First-principles data

SrMgSbF (P4/nmm), Li on Mg's site by DD-RSH-CAM => charge-state transition level (0/-1) referenced to the VBM 0.03 eV, charge-state transition level (0/-1) under the CBM 1.94 eV
TiTeSe4 (Imma), holes by r²SCAN + SOC (remark: The undoped crystal's own electrons and holes change the coefficient by 10 μV/K or more up to 10¹⁸ per cm³ at 300 K, up to 10¹⁹ at 600 K and up to 10²⁰ at 900 K, and the second set's often at heavier doping and lower temperature too. Those values hang on the gap, and on giving electrons and holes the same relaxation time. r2SCAN usually makes a gap too narrow. HSE06 gives these bands a gap of 0.45 eV) => peak thermoelectric power factor per relaxation time at 300 K for a thermopower magnitude of 100 μV/K or more 1.4 ×10¹⁰ W/(m K² s), peak thermoelectric power factor per relaxation time at 600 K for a thermopower magnitude of 100 μV/K or more 14 ×10¹⁰ W/(m K² s)
CaP (P$\bar{6}$2m) by r2SCAN meta-GGA => hole eff. mass (ab plane) 0.68 mₑ, c-axis hole effective mass 0.39 mₑ
ZnO by DFT-LDA => bulk modulus 162 GPa; vs experiment: bulk modulus = 136 GPa (wurtzite (B4), powder, 300 K, high-pressure XRD)
SrPbHf2O6 (Imm2) by DFT (PBEsol) => G$_{Hill}$ 81.64 GPa, E$_{VRH}$ 210.5 GPa, ν$_{VRH}$ 0.289, longitudinal wave speed c$_{L}$ in a polycrystal 5.497 km s⁻¹, transverse sound velocity v$_{t}$ of the polycrystalline aggregate 2.994 km s⁻¹
KNd(CO$_{3}$)$_{2}$ (Pmn2$_{1}$) by r2SCAN meta-GGA => O 2p electron count per atom (filled states) 4.7, oxygen 2p band centre (filled states only, valence band top at zero) -3.04 eV
Fe$_{3}$B$_{0.25}$C$_{0.75}$ (Pnma), random alloy by r2SCAN meta-GGA => formation energy 0.08 eV atom⁻¹
AuGaSTe (P3m1), on the lattice of InGaSTe by HSE06+D3(BJ) => calculated band gap 0.00 eV
SrCaSn(001) covered by YPd$_{3}$(111) by r²SCAN+rVV10 with HSE06 band edges (remark: this method failed a lab check: a barrier's change between two metals on one substrate) => n-type Schottky barrier 0.45 eV, p-type Schottky barrier 0.16 eV
SmCo₂Ge₂ (I4/mmm), (101) face, 7.3 Å film by DFT (PBEsol) => net magnetization 1.18 Bohr magnetons per atom
CuAu-ordered CuInS$_{2}$ (P$\bar{4}$m2), +0.8% biaxial strain in the (001) plane by DFT-LDA => strain energy 0.650 meV per atom, average in-plane stress (tensile positive) 0.663 GPa
Nb$_{5}$V$_{7}$O$_{30}$ (P2) by DD-r²SCANH with spin-orbit coupling => calculated band gap 3.57 eV
YAuZn (P$\bar{6}$2m) by r2SCAN meta-GGA => bulk modulus 95 GPa
Sc$_{2}$S$_{3}$ (C2/m), -1.5% uniaxial strain along [010] by DFT (PBEsol) => atomic volume 20.5 Å^3/atom
bilayer with WS$_{2}$ on top of GeSe by r²SCAN+rVV10 with HSE06 band edges => conduction-band offset (WS$_{2}$ minus GeSe) -0.599 eV
Sb$_{4}$O$_{2}$S$_{2}$TeSe (Cm), +1% uniaxial strain along [010] by HSE06+D3(BJ) => calculated band gap 1.32 eV
2H-WTe$_{2}$, +0.8% uniaxial strain along [0001] by r²SCAN+rVV10 => wavenumber of the lowest-lying optical phonon at the Brillouin zone centre (negative if imaginary) 20.44 1/cm
Li$_{2}$Tl$_{2}$GeTe$_{4}$ (Ibam) by r²SCAN+rVV10 => rigidity modulus 9 GPa, Young's modulus of elasticity 22 GPa
BeZnSn2As4 (I-4), O on As's site, in the growth that favours it most by r²SCAN with HSE06 band edges (remark: further charges may be stable) => defect formation enthalpy with the Fermi energy at midgap 3.79 eV
SrNiPtGe (P2/c), 2 + 2 superlattice by PET-OMat-S (machine-learned potential) => bulk modulus 70 GPa
La2Mg3Ag4 (Cmce) by r2SCAN meta-GGA => ρλ along the worst axis 25.5 ×10⁻¹⁶ Ω m²
ScNbN$_{2}$ (P3m1) by BLYP => density of states within about 0.4 eV of the Fermi energy 0.285 states/eV per atom
Sc6CrS8 (I4/mmm) by r2SCAN meta-GGA => mean atoms-in-molecules (AIM) basin volume for Sc 10.5 Å3, mean atoms-in-molecules (AIM) basin volume for Cr 11.0 Å3, mean atoms-in-molecules (AIM) basin volume for S 25.5 Å3
La$_{2}$Ir$_{9}$Al$_{16}$ (Immm) by r2SCAN meta-GGA => atomic volume 16.2 Å^3/atom